Calculated properties

MnO [#61], transition: Néel; r2SCAN+U fit to orders; Curie–Weiss temperature Θ_CW from exchange parameters fitted to magnetic orderings: -795 K; spin-wave bandwidth (total-energy mapping method): 42 meV; spin-wave velocity (total-energy mapping): 14.8 km s⁻¹; vs experimental value: MnO (fcc, Fm-3m): Curie-Weiss temperature -610 K
Mn2F5 [P-1]; r2SCAN+U fit to orders; Curie–Weiss temperature Θ_CW from exchange parameters fitted to magnetic orderings: 230 K; mean-field Néel temperature T_N from energy mapping: 310 K; vs experimental value: Mn2F5 (phase not stated): Curie-Weiss temperature -45 K (magnetic susceptibility)
CuScMoCl7 [#2], transition: Néel; r2SCAN+rVV10 fit to orders; Curie–Weiss temperature Θ_CW from exchange parameters fitted to magnetic orderings: -844 K
NiO [Fm-3m], transition: Néel; r2SCAN+U+rVV10 fit to orders; Curie–Weiss temperature Θ_CW from exchange parameters fitted to magnetic orderings: -425 K; spin-wave bandwidth (total-energy mapping method): 127 meV; spin-wave velocity (total-energy mapping): 43.0 km s⁻¹; vs experimental value: Curie-Weiss temperature -1300 K (NaCl type), highest magnon energy 117 meV (roughly, at 78 K, by inelastic neutron scattering, on a crystal with four domains)
CsMnCl4 [#148], transition: Curie; r2SCAN+U fit to orders; Curie–Weiss temperature Θ_CW from exchange parameters fitted to magnetic orderings: 292 K; spin-wave bandwidth (total-energy mapping method): 75 meV; spin stiffness D (fit to magnetic orderings): 167 meV Å²
MgV2O4 [#74], transition: Néel; r2SCAN+U fit to orders; Curie–Weiss temperature Θ_CW from exchange parameters fitted to magnetic orderings: 45 K; vs experimental value: MgV2O4 (spinel, Fd-3m): Curie-Weiss temperature -750 K (approximate value)